Computed values

Q: What does a learned potential, harmonic, at constant volume, on a structure that the potential relaxed and DFT didn't give for BPt4Rh4Si3 in P-43m, cubic (element: B)?
A: The MLIP harmonic C_V(298 K) is 268 J/(mol K).

Task: estimate the DFT (r2SCAN) result for EuPt2Si2 in P4/nmm, tetragonal.
Answer: energy above the convex hull 0.0 meV atom⁻¹, E_coh per atom 5.65 eV atom⁻¹, total DOS at the Fermi energy 0.68 per eV per atom, γ_bare 8.00 mJ/(mol K²), calculated density 11.17 g cm⁻³ and formation energy E_f calculated with spin–orbit coupling (SOC) -1.065 eV atom⁻¹

Task: estimate the DFT (r2SCAN) result for BPt4Sr in P6/mmm, hexagonal.
Answer: energy above the convex hull 0.0 meV atom⁻¹, E_coh per atom 5.82 eV atom⁻¹, total DOS at the Fermi energy 0.44 per eV per atom, γ_bare 6.30 mJ/(mol K²), calculated density 14.55 g cm⁻³ and formation energy E_f calculated with spin–orbit coupling (SOC) -0.674 eV atom⁻¹

Task: estimate the DFT (r2SCAN) result for HfSc2 in Cm, monoclinic.
Answer: energy above the convex hull 43 meV atom⁻¹, E_coh per atom 4.77 eV atom⁻¹, total DOS at the Fermi energy 0.84 per eV per atom, γ_bare 5.91 mJ/(mol K²), calculated density 6.26 g cm⁻³ and formation energy E_f calculated with spin–orbit coupling (SOC) 0.039 eV atom⁻¹

Q: What does DFT (r2SCAN) give for Al3Rh in Pm-3n, cubic?
A: The lowest optical-branch frequency at the BZ center (negative for an imaginary mode) is 134.3 cm^-1, the mean linear expansion coefficient α at 300 K is 12.35 10⁻⁶/K, the average Grüneisen parameter at 300 K is 2.200, the C_p(300 K) is 90.76 J/(mol K) and the S at 298.15 K is 106.04 J/(mol K).

Q: What does DFT (r2SCAN) give for CoSiZr in Pnma, orthorhombic?
A: The vibrational entropy at 50 K is 3.6 J/(mol K), the vibrational entropy at 100 K is 18.9 J/(mol K), the vibrational entropy at 200 K is 51.6 J/(mol K), the vibrational entropy at 298 K is 76.8 J/(mol K), the vibrational entropy at 600 K is 126.0 J/(mol K) and the vibrational entropy at 1000 K is 163.5 J/(mol K).

Q: What does r2SCAN, quasi-harmonic to first order, at constant pressure, with the electrons' part, if any give for GeHf3N in Cmcm, orthorhombic?
A: The r2SCAN-calculated heat capacity Cp at 300 K is 114.0 J/(mol K).

As measured, Ag3Sb (Pmm2) has a density of 9.75 g/cm³ (dyscrasite, calculated from X-ray cell) and a formation enthalpy of 0.002928 eV/atom (powder, EMF of galvanic cells against temperature).
Q: What does DFT (r2SCAN) give for Ag3Sb in Pmm2, orthorhombic?
A: The energy above the convex hull is 115 meV atom⁻¹, the E_coh per atom is 2.67 eV atom⁻¹, the total DOS at the Fermi energy is 0.28 per eV per atom, the γ_bare is 2.60 mJ/(mol K²), the calculated density is 9.38 g cm⁻³ and the formation energy E_f calculated with spin–orbit coupling (SOC) is 0.117 eV atom⁻¹.